- MgZrCo4 (F-43m): r2SCAN net magnetic moment μ 0.9 Bohr magnetons per atom
- BaPtZnGe2 (I-4m2): r2SCAN density of states at the Fermi level 0.38 per eV per atom
- P63/mmc Ti(0001) on I41/amd Mg2NF(001), fit 3: r2SCAN+rVV10 shortest film–substrate distance 2.03 angstrom, potential step due to the interface dipole 2.50 eV
- Ca2Rh5AgSi2 (P4/mbm): r2SCAN density of states at the Fermi level 0.47 per eV per atom
- Sr2FeH6 (Fm-3m): r2SCAN+SOC valence-band Δ_SO 0.050 eV, magnitude of the valence-band spin splitting 0.00 meV, valence-band spin-splitting constant 0.00 eV Å, SOC-induced conduction-band spin splitting 0.00 meV, spin-splitting parameter α of the conduction band 0.00 eV Å
- Pm-3m NbRh3 (111) on R-3m Tl2O (0001): r2SCAN+rVV10 (remark: this method failed a lab check: work of separation) interface separation energy 1.65 J m⁻²
- AuNb2Te4 (P3m1): r2SCAN+rVV10 real part of the relative permittivity at 633 nm 18, imaginary part of the dielectric constant at a wavelength of 633 nm 12
- TaMnCoAl (F-43m), for T = 300 K: r2SCAN phonon frequency below which 50% of the heat is carried for a grain size of 100 nm 113 cm^-1, phonon frequency below which 90% of the heat is carried for a grain size of 100 nm 265 cm^-1
- Mn3V2O8 (Cmce): r2SCAN+U thermal pressure coefficient along the a axis at room temperature 3.3 MPa/K, b-axis thermal pressure coefficient at room temperature 2.4 MPa/K, ∂P_c/∂T at constant strain at room temperature 2.3 MPa/K
- Cs2Co(SO4)2·6H2O (P21/c): r2SCAN+U average volume per atom 12 Å3/atom
- Al2SnTe(101) surface (I-42d), outermost layer a half-occupied layer of Al, subsurface Te: r2SCAN+rVV10 displacement of surface aluminum atoms away from the middle of the slab -0.85 angstrom
- Cu3Co9O16 (R3m): r2SCAN+U magnetization 0.26 T, Fermi-level spin polarization 100 %
- θ-CuAl2 (I4/mcm): rev-vdW-DF2 effective isotropic shear modulus μ 39.2 GPa, Young's modulus of a randomly oriented polycrystal 104 GPa, Poisson's ratio (polycrystalline average) 0.326, elastic modulus C11 176 GPa, elastic modulus C12 63.6 GPa, elastic modulus C13 56.2 GPa [observed: shear modulus = 41.4 GPa (4.2 K, ultrasonic pulse-echo), Young's modulus = 109.9 GPa (theta phase, 4.2 K, pulse-echo-overlap ultrasound), Poisson's ratio = 0.34 (4.2 K, ultrasonic pulse-echo)]
- MgInGa (F-43m): r2SCAN lightness (L*) 85, color coordinate a* -8, b* coordinate in CIELAB colour space -6, C*_ab 10
- C24H32CdN4O14S2 (P-1): r2SCAN+rVV10 2p-projected electron count per C site in the occupied bands 2.8, mean energy of the filled carbon 2p states measured from the valence band edge -4.73 eV, 2p-projected electron count per O site in the occupied bands 4.9, mean energy of the filled oxygen 2p states measured from the valence band edge -3.42 eV, 3p-projected electron count per S site in the occupied bands 1.5, mean energy of the filled sulfur 3p states measured from the valence band edge -6.84 eV
- PbSe2 (Pa-3): HSE06 computed bandgap 0.9 eV